Simulation summary

LaY6Se8 in Fm-3m
functional: r2SCAN+rVV10
volume: 25.3 A^3/atom

NiCoP2S6 in C2
functional: r2SCAN+rVV10
zz component of the Ni electric-field-gradient tensor in its principal axis system: -0.44 ×10²¹ V/m²
EFG asymmetry (Ni): 0.64
Ni NQCC (absolute value): 1.73 MHz
frequency of the uppermost Ni NQR line: 0.920 MHz
zz component of the Co electric-field-gradient tensor in its principal axis system: 11.2 ×10²¹ V/m²
EFG asymmetry (Co): 0.04

Ca3Au2In3 in P-62m
functional: r²SCAN
zz component of the Ca electric-field-gradient tensor in its principal axis system: 1.34 ×10²¹ V/m²
EFG asymmetry (Ca): 0.21
Ca NQCC (absolute value): 1.32 MHz
frequency of the uppermost Ca NQR line: 0.282 MHz
zz component of the In electric-field-gradient tensor in its principal axis system: -9.49 ×10²¹ V/m²
EFG asymmetry (In): 0.91

Ca3GaN3 in Cmcm
functional: r²SCAN
closest Ga–N contact distance: 1.88 Å
closest Ca–N contact distance: 2.30 Å

LaPt3 in R-3m
functional: r²SCAN
volume: 19.3 A^3/atom
experiment: LaPt3 (Pm-3m): volume = 16.91 Å³/atom (diffraction)

Sc4InS2 in Cmcm
functional: r²SCAN
σ_abs/V for a small spherical nanoparticle in water at λ = 400–700 nm: 22 μm²/μm³
σ_abs/V for a small spherical nanoparticle in water at λ = 700–1350 nm: 7.5 μm²/μm³

Ti2Co3Al3 in P4mm
functional: MACE-MPA-0 (machine-learned potential)
ΔHf: -0.39 eV atom⁻¹

AgBS2 in I-42d
functional: HSE
high-frequency dielectric constant: 6.52
refractive index n: 2.55
n_max − n_min: 0.112
optical reflectivity at photon energies below Eg: 0.191
αel: 9.98 Å³ per formula unit

beta-Ga2O3, Ge incorporated on the Ga sublattice paired with Ge incorporated on the Ga sublattice
functional: r²SCAN
remark: at or just beyond a band edge in HSE06
(+2/0) defect level above the top of the valence band: 3.32 eV

VNiGe in Pnma
functional: r2SCAN + spin-orbit coupling
μ_orb of V (spins ∥ b): -0.012 μB
μ_orb of Ni (spins ∥ b): 0.006 μB
orbital moment of Ni for a-axis magnetisation: 0.001 μB

PtN2S2 in C2/m, H in an interstitial position
functional: r2SCAN+rVV10 with HSE06 band edges
zero-phonon line for hole capture in charge state 0: 1.54 eV
reorganisation energy λ for hole capture by a centre of charge 0: 0.73 eV
PL peak position for radiative hole capture by the 0 charge state: 0.81 eV
photoluminescence linewidth at 300 K for recombination of a valence-band hole with the defect in charge state 0: 0.47 eV

InSiTe3 in P-31m, N on Te's site
functional: r2SCAN+rVV10 with HSE06 band edges
(0/−1) defect level above the top of the valence band: 0.02 eV
(0/−1) defect level below the bottom of the conduction band: 0.93 eV

CuSc5Se8 in F-43m
functional: r²SCAN
frequency of the highest polar LO mode: 308 cm^-1

Al2SeSCl2 in Pm
functional: r2SCAN+D3(BJ)
ΔHf: -1.44 eV atom⁻¹

CuUI6 in C2
functional: r2SCAN+U+rVV10
closest Cu–I contact distance: 2.62 Å
closest U–I contact distance: 2.89 Å

HgAsP in P3m1
functional: r2SCAN+rVV10
in-plane (ab) electron effective mass: 0.13 m_0
effective electron mass in the c direction: 0.32 m_0

Ra3Am2MoO9 in P-3m1
functional: r²SCAN
ΔHf: -2.88 eV atom⁻¹

Be2Hg2ZnS5 in I-4m2, -3.6% uniaxial strain along [110]
functional: GGA-PBEsol
lowest optical phonon frequency at Γ (imaginary shown as negative): 21.46 cm^-1

LaBS3 in Pna2_1
functional: r2SCAN shifted to the HSE06 gap
direct optical absorption onset E_onset at 1 μm⁻¹: 3.50 eV
calculated onset energy in excess of the band gap Eg: 0.03 eV
direct optical absorption onset E_onset at 10 μm⁻¹: 3.87 eV
optical absorption coefficient for vertical transitions at a wavelength of 589 nm: 0.00 per μm
theoretical maximum power conversion efficiency of a 0.5 μm thick solar cell from direct absorption: 1.3 %

TaO2 in Fm-3m
functional: r2SCAN, from the Fermi surface
direction-averaged plasma frequency: 1.90 eV

ordered InAs0.75P0.25 in Pm-3m
functional: HSE
ΔHf: -0.05 eV atom⁻¹

LaTe(100)/ZnO(10-10) stack
functional: r2SCAN+rVV10
shortest nearest-neighbour distance across the interface: 2.32 Å
potential step due to the interface dipole: -1.30 eV

HoSF in P4/nmm, electrons
functional: r2SCAN + spin-orbit coupling
largest ratio of power factor to scattering time at 300 K: 3.1 ×10¹⁰ W/(m K² s)
largest ratio of power factor to scattering time at 600 K: 8.6 ×10¹⁰ W/(m K² s)
largest ratio of power factor to scattering time at 900 K: 16 ×10¹⁰ W/(m K² s)

Al2SnO4 in Ama2, C in an interstitial position
functional: the study of a defect (r2SCAN, against HSE06's band edges)
defect formation enthalpy at mid-gap EF under the growth conditions most favourable to the defect: 5.43 eV
interstitial formation energy at mid-gap (elemental reference): 5.43 eV

Hf2FeGe2 in C2/m
functional: r²SCAN
C46: 2.5 GPa

ordered Ga0.75Al0.25Sb in P-43m, H in an interstitial position
functional: HSE
(+1/−1) defect level above the top of the valence band: 0.55 eV
(+1/−1) defect level below the bottom of the conduction band: 0.52 eV

PtAg3 in Pm-3m, Lu incorporated on the Pt sublattice, 1-in-8 replacement
functional: PET-MAD-S 1.6 (machine-learned potential)
substitution energy: -0.76 eV

KNaPbCl6 in P-31c
functional: r2SCAN+rVV10
DOS-weighted average of E − E_VBM over occupied Cl 3p states: -0.88 eV

YNi4Pt8 in I4/mmm
functional: r²SCAN
product of resistivity and electron mean free path along the least favourable axis: 14.3 ×10⁻¹⁶ Ω m²
transport spin polarization Pt: 21 %

rhombohedral double perovskite Ba2LaIrO6
functional: r²SCAN
on-site magnetic moment m_Ir: 0.88 μB
on-site magnetic moment m_O: 0.11 μB

BaO2 in I4_1/amd
functional: GGA-PBEsol
remark: doubtful
DOS near EF (about ±0.2 eV): 1.604 states/eV per atom

Pt3Ni2Au in P4/mmm, P = 5 GPa
functional: EAM (force field)
lowest optical phonon frequency at Γ (imaginary shown as negative): 57.03 cm^-1